First-principles data

r2SCAN+rVV10 run on Mg2Ba2As2O in P63/mmc, No. 194 finished: elastic constant C11 = 98.2 GPa, elastic constant C12 = 46.3 GPa, elastic constant C13 = 28.1 GPa, elastic constant C33 = 90.4 GPa, elastic constant C44 = 42.4 GPa
r2SCAN meta-GGA run on Cu4ScY in Immm, No. 71 finished: shear modulus of elasticity = 21.8 GPa, modulus of elasticity in tension = 60.7 GPa, negative ratio of transverse to axial strain = 0.39, mass density = 6.37 g/cm3, incompressibility K = 89.0 GPa, Ranganathan–Ostoja-Starzewski anisotropy index = 0.51
r2SCAN+rVV10 run on C4H8Br4Si in P-421c, No. 114 finished: energy above the convex hull = 270 meV/atom, cohesion energy = 3.69 eV atom⁻¹, mass density = 2.69 g/cm3
WC run on Si3C in Imm2, No. 44, -4.5% (001) biaxial strain, out-of-plane dimension fixed finished: density of states within about 0.2 eV of the Fermi energy = 0.202 states/eV per atom
r2SCAN meta-GGA run on Y2SiO7C in P-1, No. 2 finished: energy above the convex hull = 0.0 meV/atom, cohesion energy = 6.79 eV atom⁻¹, mass density = 4.36 g/cm3; vs observed: density = 4.47 g/cm³ (iimoriite)
HSE06 hybrid DFT run on NbCu3S3Se in R3m, No. 160, Co on the Cu site, substituted fraction x = 1/12 finished: calculated maximum bandgap in the neighbourhood of the Fermi energy = 2.323 eV, calculated electronic gap between occupied and empty levels = 2.323 eV, net spin magnetic moment per cell = 2 Bohr magnetons, largest local magnetic moment (spin contribution) = 1.960 Bohr magnetons
HSE06 hybrid DFT run on Ga3InN4 in Pmm2, No. 25, P on the N site (next to 2 Ga and 2 In), substituted fraction x = 1/16 finished: calculated maximum bandgap in the neighbourhood of the Fermi energy = 1.485 eV, calculated electronic gap between occupied and empty levels = 1.485 eV; vs observed: In0.25Ga0.75N (alloy, wurtzite, P63mc): band gap = 2.71 eV (film, spectroscopic ellipsometry)
r2SCAN+rVV10 run on CuLa4Te3 in Cmmm, No. 65 finished: DOS(EF) = 0.63 per eV per atom
r2SCAN meta-GGA run on Cu2NiSr in R-3m, No. 166 finished: interband ε2 at 3 eV = 6.7, interband ε2 at 5 eV = 3.4
r2SCAN meta-GGA run on La5Ga4Al in P4/mmm finished: reflectance at a wavelength of 450 nm = 63 %, reflectance at a wavelength of 550 nm = 63 %, reflectance at a wavelength of 633 nm = 58 %, reflectance at a wavelength of 650 nm = 59 %
r2SCAN meta-GGA run on Li2K3F7 in P2/m, No. 10 finished: magnetic moment = 0.17 μ_B/atom
r2SCAN meta-GGA run on Ir6InAl in P4/mmm, neutral Al-on-Ir antisite (next to 4 Al and 8 Ir), 32-atom cell, from the pure elements finished: formation energy E_f = -1.45 eV
r2SCAN+U run on CrVMoO6 in P42nm finished: V/N = 10.3 Å^3/atom
HSE06 with spin–orbit coupling run on Sr3In4Pb in Cmcm finished: Seebeck coefficient α at 300 K without doping = 2 uV/K, Seebeck coefficient α at 600 K without doping = 3 uV/K, Seebeck coefficient α at 900 K without doping = 4 uV/K
DFT (PBEsol) run on Mo2Nb in P4/mmm, No. 123 (remark: doubtful) finished: density of states within about 0.2 eV of the Fermi energy = 0.505 states/eV per atom
r2SCAN meta-GGA run on AlGa3CaSr3Li4N8 in Pm, No. 6 finished: mass density = 4.48 g/cm3, decomposition energy ΔEd (compound minus competing phases) = 11 meV/atom, cohesion energy = 4.07 eV atom⁻¹